Simulation summary

Crystal  Symmetry  Case  Theory  Remark  Result  experiment
PdSe2  P21/c  at 3 GPa  PET-OMat-S (machine-learned potential)  without LO-TO splitting  highest zone-center phonon 216 cm-1  PdSe2 (orthorhombic puckered pentagonal layered, Pbca) at ambient pressure: highest zone-centre phonon = 271.5 cm⁻¹ (300 K, Raman)
Ca(AsF₆)₂  I-42d  -  r2SCAN meta-GGA  -  strongest Raman line 658 cm-1; strongest Raman line percent of area 46; strongest Raman line efficiency 38 ×10⁻⁹ per cm per sr; total Raman efficiency 82 ×10⁻⁹ per cm per sr; mean electronic permittivity 1.82  -
LaMgZnNbN₄  P1  -  HSE06 hybrid DFT  -  computed band gap 2.98 eV  -
Ag2AlBO4  P21/c  -  r2SCAN meta-GGA  -  density 5.76 g/cm³; energy above competing phases 68 meV/atom; cohesive energy 5.23 eV/atom  -
K₇Li₅Sb₄O₁₆  P2  -  HSE06 hybrid DFT  -  computed smallest direct gap 4.149 eV  -
Ba₃YPtRuO₉  C2/m  -  r2SCAN meta-GGA  -  hole mass (along b) 6.4 m_e; hole mass (at 3° from a) 8.3 m_e; hole mass (at 3° from the normal to the ab plane) 18 m_e  -
Hf5BN4  I4/m  at 3 GPa  r2SCAN meta-GGA  -  change in volume -1.144 %  -
K₂PtPaO₆  Fm-3m  -  r2SCAN meta-GGA  -  plasma frequency 2.44 eV; rms Fermi velocity 2.65 ×10⁵ m/s; resistivity times mean free path 22.0 ×10⁻¹⁶ Ω m²  -
ThAuAl₂  Cmcm  spin-orbit: if heavy  Ziman's formula (on r2SCAN's electron-phonon coupling, with PBEsol's spin-orbit correction)  -  rise of the phonon-limited resistivity with temperature at 300 K 0.358 % per K  -
bilayer with BiOCl on top of BiTeCl  -  -  HSE06 with r2SCAN's spin-orbit shift  -  computed lower sheet's gap 1.54 eV; computed upper sheet's gap 3.51 eV  -
Rb2BaO2  P-3m1  -  r2SCAN+rVV10  -  volume 24.2 Å³/atom  -
MgO(001) covered by Cu(001)  -  -  r2SCAN+rVV10  this method failed a lab check: a work of adhesion's change between two substrates  work of separation 0.76 J/m²; work of adhesion (at most twice the metal's surface energy) 0.76 J/m²; contact angle 128 degrees  Cu on MgO: work of adhesion = 0.63 J/m² (liquid metal containing dissolved oxygen)